DFT results

compound  symmetry  case  measured  method  remark  result
CuAgZn2  P4/mmm  -  -  r2SCAN meta-GGA  -  number of electrons in occupied 3d states per Cu atom 9.8; occupied Cu 3d band centre relative to EF -3.45 eV; number of electrons in occupied 4d states per Ag atom 9.9; occupied Ag 4d band centre relative to EF -5.38 eV; number of electrons in occupied 3d states per Zn atom 10; occupied Zn 3d band centre relative to EF -7.78 eV
PrPd4Te2  P42/mnm  -  -  anisotropic Eliashberg theory in r²SCAN  -  anisotropic Migdal–Eliashberg critical temperature Tc calculated with r²SCAN 1.4 K
MoC(11-20)/AgAlTe2(101) interface  -  -  -  r²SCAN+rVV10  -  shortest interatomic distance across the interface 1.98 Å; interface dipole -0.492 eV
CaMg5(CO3)(PO4)3(OH)  P-1  -  -  r²SCAN+rVV10  -  C11 198 GPa; C12 42.1 GPa; C13 53.2 GPa; C22 169 GPa; C23 66.4 GPa; C33 184 GPa
KCo2P2  I4/mmm  -  -  GGA-PBEsol  -  lowest zone-centre optic mode frequency (negative when imaginary) 117.4 cm⁻¹
SrTiIr  P4/nmm  molybdenum-on-titanium substitution (Mo_Ti), 1-in-8 replacement  -  r2SCAN meta-GGA  -  lattice parameter along the a axis 4.350 Å; unit cell dimension c 7.953 Å; mean dopant–neighbour distance over the 4 closest atoms 2.494 Å; relative change in mean atomic volume -2.591 %
KCl(001) (rock salt structure) with a NiAl(110) overlayer  -  -  -  r²SCAN+rVV10  this method failed a lab check: a work of adhesion's change between two substrates  separation work 0.26 J/m^2; work of adhesion (lesser of the work of separation and twice the metal surface energy) 0.26 J/m^2; contact angle (CA) 151 °
BaAu2Zn2  I4/mmm  -  -  SOGGA  -  lowest zone-centre optic mode frequency (negative when imaginary) 51.79 cm⁻¹
La2YInO6  P21/c  mobile holes (h⁺)  -  HSE06 + spin-orbit coupling  -  S at carrier concentration 1e+18 cm⁻³ and T = 600 K 764 uV/K; S at carrier concentration 1e+19 cm⁻³ and T = 600 K 566 uV/K; S at carrier concentration 1e+20 cm⁻³ and T = 600 K 370 uV/K; S at carrier concentration 1e+21 cm⁻³ and T = 600 K 187 uV/K
Ni6IrPd  P4/mmm  -  -  r2SCAN meta-GGA  -  μ0M 0.76 T; spin polarization ratio at the Fermi level -69 %
La4B4Cl5  C2/m  -  -  r2SCAN meta-GGA  -  bulk modulus 34 GPa
LiCuSbO4  Imma  -  -  r²SCAN+U  -  number of electrons in occupied 3d states per Cu atom 9.2; barycentre of the filled part of the Cu 3d band referenced to the valence band edge Ev -3.33 eV; number of electrons in occupied 5s states per Sb atom 0.7; barycentre of the filled part of the Sb 5s band referenced to the valence band edge Ev -8.53 eV; number of electrons in occupied 5p states per Sb atom 1.1; barycentre of the filled part of the Sb 5p band referenced to the valence band edge Ev -5.30 eV
Rb2Li2CaBr6  C2/m  -  -  r²SCAN+rVV10  -  hull distance 71 meV atom⁻¹; atomisation energy per atom 3.39 eV per atom; calculated density 3.20 g/cm3
MgTi5Zn6  Immm  -  -  r2SCAN meta-GGA  -  Ti 3d PDOS at EF (states/eV/Ti atom) 0.74; Zn 3d PDOS at EF (states/eV/Zn atom) 0.011
Sr6Sc2Al4O15(100) slab  C2  top layer Sr, then O, from the bulk band edges  -  HSE06 hybrid DFT  -  valence band maximum below the vacuum level 3.40 eV
fergusonite lutetium niobate  -  under uniaxial strain of -1% in the [010] direction  -  HSE06 hybrid DFT  doubtful  electron effective mass m* 1.42 m_e
tetragonal SrSnO3  I4/mcm  Sn vacancy  -  r²SCAN with HSE06 band edges  -  number of unpaired electrons in the -2 charge state 0.00; number of unpaired electrons in the -3 charge state 1; number of unpaired electrons in the -4 charge state 0.00
AuIn2  C2/c  -  AuIn2 (Fm-3m): band gap = 0 eV (a metal, no gap)  HSE03  -  calculated electronic band gap 0.00 eV
TiMn3Co4  Im-3m  -  -  r2SCAN meta-GGA  -  EFG asymmetry parameter η at the Co site 0.00; magnitude of the Co quadrupole coupling constant 35.2 MHz; frequency of the uppermost Co NQR line 7.54 MHz
Pt5CuZn6  P2/m  -  -  r2SCAN meta-GGA  -  Im ε_inter at ħω = 3 eV 9.6; Im ε_inter at ħω = 5 eV 7.0
TlNiPuF6  P-31c  -  -  r²SCAN+U  -  net magnetization 0.00 μB/atom
MnCd2In4Pb2  Immm  -  -  r2SCAN meta-GGA  -  volume per atom 25.5 Å3/atom
Ag2Cu2TiS4  I-42m  carriers: both  -  PBEsol, with HSE06's band energies  -  hole transport lifetime τtr 10 fs; thermopower magnitude at a hole density of 10¹⁸ cm⁻³ from the same model 530 uV/K; hole density-of-states effective mass (HSE06 bands) 1.41 m_e; ambipolar mobility 29.7 cm²/Vs
Cu2CdSnS2Se2  C2  +1.5% biaxial strain in the (001) plane, other dimensions held  -  PET-OMAD-S (machine-learned potential)  without LO-TO splitting  top zone-centre optical mode 299 cm⁻¹
Na2Cu2ZrS4  C2/m  zirconium-site vacancy (V_Zr)  -  HSE06 hybrid DFT  -  (2-/3-) thermodynamic transition level above the valence band edge 0.63 eV; (2-/3-) thermodynamic transition level below the conduction band edge 0.11 eV
Rb2LiCeF6  Fm-3m  -  -  r²SCAN+U  the magnetic order is undecided  maximum local magnetic moment 0.93 Bohr magnetons; μ0M 0.07 T; energetic preference for ferromagnetism over the lowest-lying alternative ordering 0.0 meV per magnetic atom
La3AgSiSe7  P63  Sb substituting for Se (site 1 of 3), 1 in 28  -  r2SCAN meta-GGA  -  total magnetization of the cell 1 Bohr magnetons; maximum site-projected spin moment 0.235 Bohr magnetons
Y4In3  R-3  -  -  r2SCAN meta-GGA  -  average Bader charge of Y 1.33 e; average Bader charge of In -1.77 e
Ca4GeP4  P42/nmc  -  -  r2SCAN meta-GGA  -  electron polaron coupling constant α 0.827; conduction-band polaron binding energy 32 meV; m*_pol (electron) 0.60 m_e; valence-band Fröhlich constant 1.14; Eb (hole polaron) 44 meV; effective mass of the hole polaron 1.3 m_e
CaAu9Bi2  P63/mmc  -  -  r2SCAN meta-GGA  -  maximum ρλ over the transport axes 26.6 ×10⁻¹⁶ Ω m²
La3Pd4P4  Immm  -  -  r2SCAN meta-GGA  -  CIELAB lightness L* 71; colour coordinate C* (CIELAB) 5
glassy Ge5S71Se24  -  -  -  r²SCAN+rVV10  a learned potential made the glass; this method failed its lab check; its conductivities tend to be low  kAF (T = 300 K) 0.135 W/(m K); heat diffusivity at 300 K 0.104 mm²/s